DFT results

GGA-PBEsol run on Al₃AuRu₂(110) (No. 123), film thickness 4.3 Å finished: vacuum work function = 4.79 eV
r²SCAN run on Zn₅Pt₅La₂ (No. 47) finished: per-atom electron population of the occupied Zn(3d) states = 10, zinc 3d band centre (filled states only, Fermi level at zero) = -7.50 eV
r²SCAN run on ilmenite-type ZnSnO3 (R-3), at 300 K finished: single-grain lattice thermal conductivity κl (a axis, 100 nm grain) = 4.8 W/(m·K), intragrain lattice thermal conductivity along b for a grain size of 100 nm = 4.8 W/(m·K), κL ∥ c (within one 100 nm grain) = 3.6 W/(m·K)
HSE run on CsH (cesium hydride) (No. 221) finished: calculated Eg (direct) = 3.65 eV, calculated Eg^SOC = 3.64 eV [measured: CsH (Fm-3m): band gap 4.4 eV (at zero pressure)]
r2SCAN+rVV10 run on alpha-copper hypophosphite finished: mean atomic volume = 10.3 Å³/atom [measured: volume 10.71 Å³/atom (100 K, diffraction)]
r²SCAN run on Ru₂Y₂B₂C (No. 12) finished: real permittivity ε′ at 633 nm = 6.1, ε2 at 633 nm = 18
r2SCAN+rVV10 run on TiNi₃Te₅ (No. 186) finished: E_form = -0.32 eV per atom
r²SCAN run on Pb2Cu(PO4)2 (C2/m) finished: absolute value of the spin moment μS at the Cu site (SOC included) = 0.69 Bohr magnetons
r2SCAN+rVV10 with HSE06 band edges run on tantalum (110)/calcium zirconate (001) stack finished: Ec − EF at the interface = 1.45 eV
r²SCAN run on ZrSr₂GeS₅ (No. 36) finished: zz component of the Zr electric-field-gradient tensor in its principal axis system = -9.90 ×10²¹ V/m², quadrupole asymmetry parameter for zirconium = 0.40, magnitude of e²qQ/h at the Zr site = 42.1 MHz, highest zero-field quadrupole resonance frequency of the Zr nuclei = 12.3 MHz, zz component of the Ge electric-field-gradient tensor in its principal axis system = -5.19 ×10²¹ V/m², quadrupole asymmetry parameter for germanium = 0.94
r2SCAN+SOC run on C₆H₂₂B₁₀Ge₂ (No. 13) finished: energy separation of the spin-split valence bands = 0.00 meV, k-linear spin-splitting coefficient of the valence band = 0.00 eV Å, spin-orbit-induced spin splitting in the conduction band = 0.00 meV, coefficient α of the linear-in-k spin splitting in the conduction band = 0.00 eV Å
HSE run on ThHTeI (R3m) finished: calculated Eg (direct) = 2.77 eV, calculated Eg^SOC = 2.30 eV, calculated smallest same-k valence-to-conduction gap with SOC = 2.49 eV
r²SCAN run on YLaSi₃ (No. 63) finished: mean Bader atomic volume of lanthanum = 22.1 Å³, mean Bader atomic volume of yttrium = 17.0 Å³, mean Bader atomic volume of silicon = 22.9 Å³
r2SCAN+SOC run on Ti₂Ba₃O₇ (No. 139), hole-type charge carriers finished: S at carrier concentration 1e+18 cm⁻³ and T = 300 K = 810 μV/K, S at carrier concentration 1e+19 cm⁻³ and T = 300 K = 612 μV/K, S at carrier concentration 1e+20 cm⁻³ and T = 300 K = 413 μV/K, S at carrier concentration 1e+21 cm⁻³ and T = 300 K = 215 μV/K
r²SCAN run on MgRbH₂F (No. 123) finished: wavenumber of the lowest-lying optical phonon at the Brillouin zone centre (negative if imaginary) = 165.0 1/cm
r²SCAN run on MoMg₂SrN₄ (No. 31) finished: stiffness matrix element C44 = 32.9 GPa, stiffness matrix element C55 = 64.6 GPa, stiffness matrix element C66 = 65.5 GPa